Computed values

r2SCAN shifted to the HSE06 gap + SOC run on LiAlPo2 [I-42d] finished: calculated onset above band gap = 0.12 eV, onset of direct absorption at 10 per μm = 2.30 eV, direct absorption at 589 nm = 5.6 per μm, efficiency of an ideal solar cell 0.5 μm thick by direct absorption = 29.2 %
r2SCAN + SOC run on NdCuOTe [P4/nmm] finished: undoped carriers of each sign (900 K) = 2.3e+16 per cm³
r2SCAN+rVV10 run on Ba7AgGa5Se15 [P31c] finished: hole mass (in the ab plane) = 2.1 m_e, hole mass (along c) = 4.0 m_e
r2SCAN+rVV10 run on RhPtAu2Bi6 [P2_1/c] finished: volume = 25 Å³ per atom
the study of doping limits (r2SCAN, against HSE06's band edges) run on digallium pentatelluride [I4/m] finished: n-type doping limit below the conduction-band bottom = 0.38 eV, p-type doping limit above the valence-band top = 0.14 eV
r2SCAN+rVV10 run on Hg5GaP2O [P4/nmm] finished: volume = 21 Å³ per atom
HSE06 hybrid DFT run on Cu2STe [I-42d] finished: calculated band gap = 0.0 eV
r2SCAN+U run on Na4NiTeO6 [P-1], at a temperature of 300 K finished: lattice thermal conductivity = 2.7 W/(m K), isotopically pure lattice thermal conductivity = 2.7 W/(m K), lattice thermal conductivity in 100 nm grains = 2.2 W/(m K), lattice thermal diffusivity = 0.92 mm²/s, isochoric heat capacity = 2.88 MJ/(m³ K), heat capacity weighted anharmonic linewidth percent of frequency = 2.7
r2SCAN meta-GGA run on perovskite CaTcO3 finished: vibrational free energy (50 K) = 64 meV/atom, vibrational free energy (100 K) = 63 meV/atom, vibrational free energy (200 K) = 55 meV/atom, vibrational free energy (298 K) = 40 meV/atom, vibrational free energy (600 K) = -45 meV/atom, vibrational free energy (1000 K) = -212 meV/atom
r2SCAN meta-GGA run on Hf3TiN5 [C2/m] finished: formation energy = -1.9 eV per atom
r2SCAN meta-GGA run on Ca3Au8Al3 [C2/m] finished: absorption of a small sphere in water (400 to 700 nm) = 24 μm²/μm³, absorption of a small sphere in water (700 to 1350 nm) = 3.9 μm²/μm³
r2SCAN meta-GGA run on LaYV2O8 [I-4m2] finished: bulk over shear modulus = 2.95, longitudinal sound speed = 6.40 km/s, transverse sound speed = 3.09 km/s, mean sound speed = 3.48 km/s, Debye temperature = 427 K, minimum lattice thermal conductivity = 1.2 W/(m K)
r2SCAN meta-GGA run on LaCu5Si3 [Cmcm] finished: mean Bader basin volume (La) = 21.9 Å³, mean Bader basin volume (Cu) = 13.2 Å³, mean Bader basin volume (Si) = 16.2 Å³
r2SCAN meta-GGA run on Ba2AgTeO6 [I4/m] finished: distance to the next valence band of its spin = 0.20 eV
r2SCAN meta-GGA run on Fe2Ir4GaAl [P4/mmm] finished: magnetisation = 0.98 T, spin polarisation at Fermi level = -72 %
DFT (PBEsol) run on Mg2Ga [C2/m] finished: volume = 20 Å³ per atom [expt.: Mg2Ga (P-62c): volume 20.15 Å³/atom (diffraction)]